First-principles data

We ran GW (G₀W₀@r²SCAN) on AlKMo$_{2}$O$_{8}$ [No. 164] and found that its calculated direct band gap is 6.80 eV, its Z(VBM) is 0.76, its spectral weight of the quasiparticle peak at the CBM is 0.80, its calculated band-gap energy (incl. SOC) is 6.80 eV and its calculated lowest direct bandgap including spin-orbit interaction is 6.80 eV.
We ran HSE06 on F$_{4}$LiMgNa [No. 74] and found that its calculated direct band gap is 8.89 eV and its calculated band-gap energy (incl. SOC) is 8.81 eV.
When C$_{13}$H$_{12}$F$_{2}$N$_{2}$O$_{4}$ [No. 7] is calculated with HSE06, the calculated direct band gap is 4.41 eV and the calculated band-gap energy (incl. SOC) is 4.05 eV.
When Mo$_{2}$NbS$_{4}$Se$_{2}$ [No. 160] is calculated with HSE06, the calculated direct band gap is 0.28 eV.
We ran HSE06 on Cs$_{4}$F$_{10}$Ni$_{3}$ [No. 64] and found that its calculated direct band gap is 6.25 eV.
We ran HSE06 on O$_{8}$RuTi$_{3}$ [No. 71] and found that its calculated direct band gap is 1.86 eV.
We ran r2SCAN on La3FeAlS7 [P63] and found that its calculated direct band gap is 0.93 eV.
When CrWF6 [R-3] is calculated with HSE06, the calculated direct band gap is 3.31 eV.
We ran HSE06 on CuPa$_{2}$S$_{6}$Tl$_{2}$ [No. 12] and found that its calculated direct band gap is 0.99 eV.
We ran HSE06+D3 on GeSe$_{2}$ [No. 164] and found that its calculated direct band gap is 1.17 eV, its density ρ is 5.93 g/cm^3 and its formation energy with respect to competing phases is 106 meV atom⁻¹. As measured, GeSe2 (P21/c) has a band gap of 2.74 eV (at an unstated temperature). As measured, GeSe2 (amorphous) has a density of 4.22 g/cm³.
We ran GW (G₀W₀@r²SCAN) on InS$_{3}$Si [No. 162] and found that its calculated direct band gap is 3.24 eV, its Z(VBM) is 0.77, its spectral weight of the quasiparticle peak at the CBM is 0.80, its calculated band-gap energy (incl. SOC) is 2.43 eV and its calculated lowest direct bandgap including spin-orbit interaction is 3.22 eV.
We ran HSE06 on F$_{8}$NpRb$_{3}$ [No. 139] and found that its calculated direct band gap is 3.41 eV.
We ran r²SCAN+U on F$_{4}$Fe$_{3}$O$_{2}$ [No. 5] and found that its calculated direct band gap is 0.81 eV.
We ran r²SCAN+rVV10 on C$_{5}$H$_{7}$ClNO$_{4}$PZn [No. 14] and found that its calculated direct band gap is 3.75 eV.
When F$_{6}$LiTa [No. 148] is calculated with GW (G₀W₀@r²SCAN), the calculated direct band gap is 11.36 eV, the Z(VBM) is 0.79, the spectral weight of the quasiparticle peak at the CBM is 0.85, the calculated band-gap energy (incl. SOC) is 11.16 eV and the calculated lowest direct bandgap including spin-orbit interaction is 11.22 eV.
When S$_{3}$TaTl [No. 62] is calculated with r2SCAN, the calculated direct band gap is 0.74 eV and the calculated band-gap energy (incl. SOC) is 0.73 eV. When S3TaTl (Pnma) is measured, the band gap is 0.78 eV (chain structure of edge-sharing double octahedra, powder, optical measurement) and the optical gap is 0.78 eV (at an unstated temperature).